Simulation summary

We ran PBE0 on lithium tetrafluoroaluminate (F-43m, no. 216) and found that its formation energy is -3.48 eV/atom.

When YAgHg (Pmmm, no. 47) is calculated with r2SCAN+rVV10, the net magnetic moment is 0.00 μB/atom.

When SiTiC (Cmmm, no. 65) is calculated with DFT-PBEsol, the longitudinal speed of sound in a polycrystal is 7.409 km/s, the transverse speed of sound in a polycrystal is 3.028 km/s and the elastic Debye temperature is 451.7 K.

When ZrTiCo4 (R-3m, no. 166) is calculated with DFT-PBE, the density is 8.01 g/cm³, the energy above competing phases is 6 meV/atom, the cohesive energy is 5.58 eV/atom and the states at Fermi level is 1.36 per eV per atom.

We ran PBE0@PBE on anatase hafnium oxide ((001) biaxial strain, ε = -2%) and found that its theoretical band gap is 7.24 eV. In experiments on unstrained HfO2 (phase not stated), the band gap is 5.9 eV.

When a sheet of 2H-WSSe (P63mc) (3 layers) is calculated with PBE+D3(BJ), the cleavage energy is 0.66 J/m2.

When Ga2AlP3 (I-4m2, no. 119) is calculated with DFT-PBEsol, the formation energy is -0.46 eV/atom.

We ran DFT-r2SCAN on AgBi2VO6 (Cm) and found that its volume is 15.1 Å³/atom.

We ran r2SCAN+U on TiRuF8 (P2_1/c, no. 14) and found that its largest atomic moment is 1.07 μB, its magnetisation is 0.00 T and its lead of parallel spins over the best other order is -8 meV per magnetic atom.

We ran r2SCAN+rVV10 on K2SiSb2 (Ibam, no. 72) and found that its volume is 35.4 Å³/atom.

When CuBeP (F-43m, no. 216) is calculated with DFT-HSE06, the theoretical least direct gap is 2.31 eV and the density is 4.50 g/cm³.

When NaCuBe2As2 (R-3m) is calculated with HSE06+D3, the net magnetic moment is 0.00 μB/atom.

When BaSm2CoO5 (Immm, no. 71) is calculated with DFT-PBE (remark: 4f levels left out), the theoretical band gap is 0.00 eV.

We ran PET-OMAD-S (machine-learned potential) on niobium phosphide (P-6m2, no. 187) and found that its elastic constant C44 is 170.1 GPa, its Poisson's ratio (Hill average) is 0.258, its longitudinal speed of sound in a polycrystal is 6.844 km/s, its transverse speed of sound in a polycrystal is 3.908 km/s and its elastic Debye temperature is 518.2 K.

When Ti2RePd (P4/mmm, no. 123) is calculated with DFT-PBE, the formation energy is -0.55 eV/atom.

We ran DFT-r2SCAN on RuNbN2 (P-6m2) (on the lattice of TaNbN2) and found that its theoretical band gap is 0.00 eV.

We ran r2SCAN+rVV10 on RbTlSbF5 (Cm, no. 8) and found that its volume is 17.8 Å³/atom.

When the Si_C defect in Ti4GaAlC2 (P-6m2, no. 187) (1 in every 8 substituted) is calculated with DFT-PBEsol, the density of states within about 0.4 eV of the Fermi level is 0.430 states/eV per atom.

When niobium diantimonide (C2/m, no. 12) is calculated with DFT-PBE, the volume is 23.0 Å³/atom. Experiment gives NbSb2 (C2/m) a volume of 22.35 Å³/atom (diffraction).

When B19 MoIr is calculated with DFT-PBEsol, the bulk modulus is 342 GPa.

When Rb2HgF4 (I4/mmm, no. 139) is calculated with r2SCAN+rVV10, the density is 5.26 g/cm³, the energy above competing phases is 12 meV/atom and the cohesive energy is 3.26 eV/atom.

When Y2MoRuB4 (Pmn2_1, no. 31) is calculated with DFT-PBE, the density is 6.75 g/cm³, the energy above competing phases is 50 meV/atom, the cohesive energy is 6.34 eV/atom and the states at Fermi level is 0.22 per eV per atom.

We ran DFT-PBEsol on α-NaFeO2-type potassium bismuth sulfide and found that its bulk modulus is 42 GPa.

We ran DFT-PBEsol on Be4TeSe3 (P-43m, no. 215) and found that its volume is 18.1 Å³/atom.